In experiments on CrCl3 (R-3), the optical gap is 1.76 eV (single crystal, low-temperature absorbance). Within PBEsol+DMFT at 1200 K with U = 7.1 eV, paramagnetic, rhombohedral CrCl3 (R-3) (u: 7.1, double counting: following, kelvin: 1200) is found to have an Eg (DMFT, paramagnetic) of 2.1 eV, a largest long-lived local moment along one axis in paramagnetic DMFT of 3.1 μB and a maximum root-mean-square z component of the instantaneous local moment in DMFT of 3.22 μB.
Ti4FeGe3 (I4/mcm) (double counting: fixed, kelvin: 600) was studied in PBEsol+DMFT at 600 K with a fixed double counting, paramagnetic, where its Eg (DMFT, paramagnetic) equals 0.0 eV, its mass renormalisation factor within DMFT equals 2.4, its linear specific-heat coefficient γ (DMFT, per f.u.) equals 80.3 mJ/(mol K²), its largest long-lived local moment along one axis in paramagnetic DMFT equals 1.2 μB and its maximum root-mean-square z component of the instantaneous local moment in DMFT equals 2.08 μB.
NaNi2S2 (P-3m1) (double counting: fixed, kelvin: 600) was studied in PBEsol+DMFT at 600 K with a fixed double counting, paramagnetic, where its Eg (DMFT, paramagnetic) equals 0.0 eV, its mass renormalisation factor within DMFT equals 1.6, its linear specific-heat coefficient γ (DMFT, per f.u.) equals 17.3 mJ/(mol K²), its largest long-lived local moment along one axis in paramagnetic DMFT equals 0.2 μB and its maximum root-mean-square z component of the instantaneous local moment in DMFT equals 1.08 μB.
Within PBEsol+DMFT at 600 K with a fixed double counting, paramagnetic, heazlewoodite-type Ni3Se2 (double counting: fixed, kelvin: 600) is found to have an Eg (DMFT, paramagnetic) of 0.0 eV, a mass renormalisation factor within DMFT of 1.5, a linear specific-heat coefficient γ (DMFT, per f.u.) of 8.0 mJ/(mol K²), a largest long-lived local moment along one axis in paramagnetic DMFT of 0.1 μB and a maximum root-mean-square z component of the instantaneous local moment in DMFT of 1.02 μB.